DFT results

r2SCAN+U run on MgMn2WO6 in P21/c finished: constant-volume heat capacity at 50 K = 32 J/(mol K), constant-volume heat capacity at 100 K = 82 J/(mol K), constant-volume heat capacity at 200 K = 156 J/(mol K), constant-volume heat capacity at 298 K = 194 J/(mol K), constant-volume heat capacity at 600 K = 232 J/(mol K), constant-volume heat capacity at 1000 K = 243 J/(mol K)
DFT-r2SCAN run on GaZn₂Sr in Amm2, no. 38 finished: convex hull distance ΔE_hull = 74 meV per atom, atomisation energy per atom = 2.21 eV atom⁻¹, total density of states (TDOS) at EF = 0.37 per eV per atom, bare electronic specific heat coefficient γ = 3.44 mJ/(mol K²), calculated density = 5.49 g/cm^3
r2SCAN+rVV10 run on Sn₄Se₅S in C2/m, no. 12 finished: convex hull distance ΔE_hull = 75 meV per atom, atomisation energy per atom = 3.44 eV atom⁻¹, total density of states (TDOS) at EF = 0.28 per eV per atom, bare electronic specific heat coefficient γ = 6.7 mJ/(mol K²), calculated density = 5.62 g/cm^3, formation energy with SOC = -0.388 eV atom⁻¹
PBEsol+DMFT run on AlNiCo₂ in P4/mmm, no. 123 finished: Sommerfeld coefficient γ = 55.00 mJ/(mol K²)
DFT-r2SCAN run on TlMo6O17 in P-3m1 finished: convex hull distance ΔE_hull = 0.0 meV per atom, atomisation energy per atom = 5.57 eV atom⁻¹, total density of states (TDOS) at EF = 0.11 per eV per atom, bare electronic specific heat coefficient γ = 6.0 mJ/(mol K²), calculated density = 4.68 g/cm^3, formation energy with SOC = -2.052 eV atom⁻¹
r2SCAN+rVV10 run on La5Ru2Te2 in Cmce finished: convex hull distance ΔE_hull = 63 meV per atom, atomisation energy per atom = 5.31 eV atom⁻¹, total density of states (TDOS) at EF = 0.80 per eV per atom, bare electronic specific heat coefficient γ = 16.92 mJ/(mol K²), calculated density = 7.29 g/cm^3, formation energy with SOC = -0.909 eV atom⁻¹
PBEsol+DMFT run on NbGeAs(100) surface in P4/nmm, no. 129, 5.3 Å film finished: Sommerfeld coefficient γ = 7.509 mJ/(mol K²)
DFT-r2SCAN run on GaLiCs₂F₆ in P3̄m1, no. 164 finished: constant-volume heat capacity at 50 K = 69 J/(mol K), constant-volume heat capacity at 100 K = 125 J/(mol K), constant-volume heat capacity at 200 K = 190 J/(mol K), constant-volume heat capacity at 298 K = 217 J/(mol K), constant-volume heat capacity at 600 K = 240 J/(mol K), constant-volume heat capacity at 1000 K = 246 J/(mol K)
DFT-r2SCAN run on PtAg2Zn6 in C2/c finished: convex hull distance ΔE_hull = 68 meV per atom, atomisation energy per atom = 2.41 eV atom⁻¹, total density of states (TDOS) at EF = 0.24 per eV per atom, bare electronic specific heat coefficient γ = 4.95 mJ/(mol K²), calculated density = 9.96 g/cm^3, formation energy with SOC = -0.153 eV atom⁻¹
DFT-r2SCAN run on pekovite (SrSi₂B₂O₈) finished: equilibrium volume at 300 K = 11.24 Å³/atom, crystal density (300 K) = 3.33 g/cm^3, bulk modulus without zero-point or thermal effects = 92 GPa, B(0 K) = 93 GPa, B(300 K) = 93 GPa, isobaric heat capacity at 300 K = 187 J/(mol K); vs expt.: volume = 11.08 Å³/atom (diffraction)
DFT-r2SCAN run on GaPt₅Zr in P4/mmm, no. 123 finished: convex hull distance ΔE_hull = 0.0 meV per atom, atomisation energy per atom = 6.19 eV atom⁻¹, total density of states (TDOS) at EF = 0.27 per eV per atom, bare electronic specific heat coefficient γ = 4.48 mJ/(mol K²), calculated density = 16.48 g/cm^3, formation energy with SOC = -0.871 eV atom⁻¹
DFT-r2SCAN run on Ag₂La₅C₂ in Pbam, no. 55 finished: convex hull distance ΔE_hull = 0.0 meV per atom, atomisation energy per atom = 4.77 eV atom⁻¹, total density of states (TDOS) at EF = 0.77 per eV per atom, bare electronic specific heat coefficient γ = 16.29 mJ/(mol K²), calculated density = 6.32 g/cm^3
PBEsol+DMFT run on Nb₂TaSi₂ in P4/mbm, no. 127 finished: Sommerfeld coefficient γ = 8.430 mJ/(mol K²)
PBEsol+DMFT run on Zr4VMo5Ir2 in Amm2, +2.4% shear strain between [100] and [001] finished: Sommerfeld coefficient γ = 26.46 mJ/(mol K²)
DFT-r2SCAN run on Bi25O35(AsO4) in P1 finished: convex hull distance ΔE_hull = 30 meV per atom, atomisation energy per atom = 3.89 eV atom⁻¹, total density of states (TDOS) at EF = 0.17 per eV per atom, bare electronic specific heat coefficient γ = 26.0 mJ/(mol K²), calculated density = 9.03 g/cm^3, formation energy with SOC = -1.112 eV atom⁻¹
r2SCAN+rVV10, harmonic, at constant volume run on Zr₂RbSeS₃ in Cmcm, no. 63 finished: lattice specific heat at 298 K in the harmonic approximation (r2SCAN) = 162.4 J/(mol K)
DFT-r2SCAN run on Pt₆IrCo₅ in Immm, no. 71 finished: convex hull distance ΔE_hull = 30 meV per atom, atomisation energy per atom = 5.50 eV atom⁻¹, total density of states (TDOS) at EF = 0.57 per eV per atom, bare electronic specific heat coefficient γ = 16.1 mJ/(mol K²), calculated density = 16.75 g/cm^3, formation energy with SOC = -0.092 eV atom⁻¹
r2SCAN+U run on V₂CrRbO₇ in P2/c, no. 13 finished: constant-volume heat capacity at 50 K = 32 J/(mol K), constant-volume heat capacity at 100 K = 82 J/(mol K), constant-volume heat capacity at 200 K = 158 J/(mol K), constant-volume heat capacity at 298 K = 200 J/(mol K), constant-volume heat capacity at 600 K = 250 J/(mol K), constant-volume heat capacity at 1000 K = 264 J/(mol K)
DFT-r2SCAN run on Co₂CaSiP in I4mm, no. 107 finished: convex hull distance ΔE_hull = 21 meV per atom, atomisation energy per atom = 4.64 eV atom⁻¹, total density of states (TDOS) at EF = 0.47 per eV per atom, bare electronic specific heat coefficient γ = 5.55 mJ/(mol K²), calculated density = 5.04 g/cm^3
DFT-r2SCAN run on TiCr₄RbSe₈ in C2/m, no. 12 finished: convex hull distance ΔE_hull = 14 meV per atom, atomisation energy per atom = 3.87 eV atom⁻¹, total density of states (TDOS) at EF = 0.15 per eV per atom, bare electronic specific heat coefficient γ = 4.9 mJ/(mol K²), calculated density = 5.20 g/cm^3
DFT-r2SCAN run on Th4Pd10In21 in C2/m finished: convex hull distance ΔE_hull = 3 meV per atom, atomisation energy per atom = 3.86 eV atom⁻¹, total density of states (TDOS) at EF = 0.29 per eV per atom, bare electronic specific heat coefficient γ = 24.1 mJ/(mol K²), calculated density = 9.72 g/cm^3, formation energy with SOC = -0.568 eV atom⁻¹
DFT-r2SCAN run on Ag₆ZrY in Pmm2, no. 25 finished: convex hull distance ΔE_hull = 29 meV per atom, atomisation energy per atom = 3.52 eV atom⁻¹, total density of states (TDOS) at EF = 0.53 per eV per atom, bare electronic specific heat coefficient γ = 10.00 mJ/(mol K²), calculated density = 8.96 g/cm^3
PET-OMat, harmonic, on a structure that the potential relaxed and DFT didn't run on CrSnF7 in C2221 finished: upper-to-lower edge frequency ratio of the lowest phonon band gap (machine-learning potential, 1 if no gap) = 1.04, zero-point energy from a machine-learned potential = 54.2 meV per atom, MLIP vibrational entropy S_vib at 298 K = 212.4 J/(mol K)
DFT-r2SCAN run on V5Mo in Cmmm finished: convex hull distance ΔE_hull = 12 meV per atom, atomisation energy per atom = 4.88 eV atom⁻¹, total density of states (TDOS) at EF = 1.34 per eV per atom, bare electronic specific heat coefficient γ = 18.90 mJ/(mol K²), calculated density = 7.08 g/cm^3